DFT results

Q: What does HSE06 + spin-orbit coupling give for β-InSe (P63/mmc)?
A: The undoped Seebeck coefficient (600 K) is -447 μV/K and the undoped Seebeck coefficient (900 K) is -318 μV/K.

Q: What does r2SCAN+rVV10 give for monoclinic C5H5CuN3O6 (C2/c, No. 15)?
A: The energy above hull is 372 meV/atom, the cohesive energy is 4.72 eV/atom and the density is 2.16 g/cm³.

Task: estimate the HSE06 result for 4H-CSi.
Answer: volume 10 Å³ per atom
Experiment gives CSi (24-layer polytype, R3m) a volume of 10.37 Å³/atom (diffraction).

Q: What does r2SCAN+rVV10 give for orthorhombic RbSe3SnSr (Cmcm, No. 63)?
A: The daylight through a 10 nm film is 89 %, the width of hyperbolic range is 1.44 eV and the mean interband ε2 from 800 to 2500 nm is 0.00.

Q: What does r²SCAN give for hcp Sc (remark: metallic, and in good metals electrons carry most of the heat)?
A: The electronic thermal conductivity by Wiedemann Franz at 300 K is 13 W/(m K), the bulk over shear modulus is 1.54, the longitudinal sound speed is 5.97 km/s, the transverse sound speed is 3.52 km/s, the mean sound speed is 3.91 km/s, the Debye temperature is 398 K and the minimum lattice thermal conductivity is 0.85 W/(m K).
In experiments on Sc (P63/mmc), the longitudinal speed of sound is 5.57 km/s (polycrystal, transducer transit time), the transverse speed of sound is 3.07 km/s (polycrystal, transducer transit time) and the Debye temperature is 352 K (low-temperature limit (0 K)).

Task: estimate the r2SCAN with hybrid band edges result for a film of a-Nd0.6Ti0.4O1.7 on GaN (remark: a learned potential made the glass; 4f levels left out).
Answer: hole barrier 0.632 eV

Q: What does r²SCAN give for rhombohedral HgS4Zn3 (R3m, No. 160)?
A: The lowest optical phonon at the zone centre (negative if imaginary) is 27.81 cm⁻¹.

Task: estimate the r²SCAN result for rhombohedral As2BaGe6In2 (R-3m, No. 166).
Answer: density 5.51 g/cm³, energy above competing phases 34 meV/atom, cohesive energy 3.59 eV/atom and states at Fermi level 0.01 per eV per atom

Task: estimate the TM result for a Cd_Ca center (3-fold site) in tetragonal AuCa8Pt5 (I-4, No. 82) (1/16 substitution).
Answer: density of states within about 0.4 eV of the Fermi level 0.397 states/eV per atom

Q: What does r2SCAN + spin-orbit coupling give for monoclinic K3O6Sc2Tl (C2/m, No. 12)?
A: The valence spin splitting is 0.00 meV, the valence spin splitting coefficient α is 0.00 eV Å, the conduction spin splitting is 0.00 meV and the conduction spin splitting coefficient α is 0.00 eV Å.

Q: What does HSE06 + spin-orbit coupling give for p-type conduction in triclinic Ba8Bi4O17 (P1, No. 1)?
A: The highest power factor over relaxation time (300 K) is 4.3 ×10¹⁰ W/(m K² s), the highest power factor over relaxation time (600 K) is 7.9 ×10¹⁰ W/(m K² s) and the highest power factor over relaxation time (900 K) is 11 ×10¹⁰ W/(m K² s).

Q: What does r2SCAN+rVV10 give for monoclinic HP2(001) (C2/m, No. 12)?
A: The surface energy is 0.1 J/m².

Task: estimate the r²SCAN result for monoclinic Cr3Li2N6Pa (C2/m, No. 12).
Answer: plasma frequency 0.90 eV, rms Fermi velocity 1.24 ×10⁵ m/s, resistivity times mean free path 80.2 ×10⁻¹⁶ Ω m², lowest plasma frequency 0.73 eV, highest plasma frequency 1.11 eV and resistivity times mean free path along best axis 56.1 ×10⁻¹⁶ Ω m²

Task: estimate the r²SCAN result for ZrCu4Al8 (I4/mmm).
Answer: interband ε2 (3 eV) 26 and interband ε2 (5 eV) 7.3

Task: estimate the PET-OMat-S (machine-learned potential) result for Fe2Ni2Al (R-3m).
Answer: elastic constant C44 50.71 GPa, Poisson's ratio (Hill average) 0.378, longitudinal speed of sound in a polycrystal 5.651 km/s, transverse speed of sound in a polycrystal 2.501 km/s and elastic Debye temperature 370.6 K

Q: What does r2SCAN+DMFT at 600 K with a fixed double counting, paramagnetic give for NiCoS4 (P21/c) (double counting: fixed, bands: r2scan, kelvin: 600)?
A: The paramagnet's gap by DMFT is 0.0 eV and the paramagnet's largest lasting local moment along one axis by DMFT is 0.60 μB.

Q: What does r²SCAN give for monoclinic Ca2In2LaNi4 (C2/m, No. 12)?
A: The colour CIELAB (L*) is 79, the colour CIELAB (a*) is 0.00, the colour CIELAB (b*) is 2 and the colour CIELAB (C*) is 2.

Task: estimate the r²SCAN result for the (100) surface of CdRh2O4 (Fd-3m) (ending in half a plane of Cd over 2 O).
Answer: outer atoms move out from slab middle (Cd) -0.60 Å

Task: estimate the r2SCAN+rVV10 result for ThOsH6 (R-3m).
Answer: volume 9 Å³ per atom

Q: What does PBEsol give for rhombohedral BaNi6Sr (R-3m, No. 166) ((1+1) SL)?
A: The formation energy is 0.0 eV per atom.

Task: estimate the r2SCAN+rVV10 result for a neutral Hg vacancy in HgSbAs (R3m) (Hg-rich).
Answer: formation energy 0.1 eV

Task: estimate the HSE06 result for conduction electrons in hexagonal AuSmSn (P63mc, No. 186).
Answer: Seebeck coefficient at 300 K (doping 1e+18 per cm³) -17 μV/K, Seebeck coefficient at 300 K (doping 1e+19 per cm³) -17 μV/K, Seebeck coefficient at 300 K (doping 1e+20 per cm³) -20 μV/K and Seebeck coefficient at 300 K (doping 1e+21 per cm³) -30 μV/K

Q: What does r2SCAN + spin-orbit coupling give for monoclinic CrPt2Rh8 (C2/m, No. 12)?
A: The magnetic anisotropy constant is 0.56 MJ/m³ and the magnetic anisotropy energy is 0.53 meV per magnetic atom.

Task: estimate the HSE06 result for monoclinic As3Ba4PZn2 (Cm, No. 8).
Answer: formation energy -1.1 eV per atom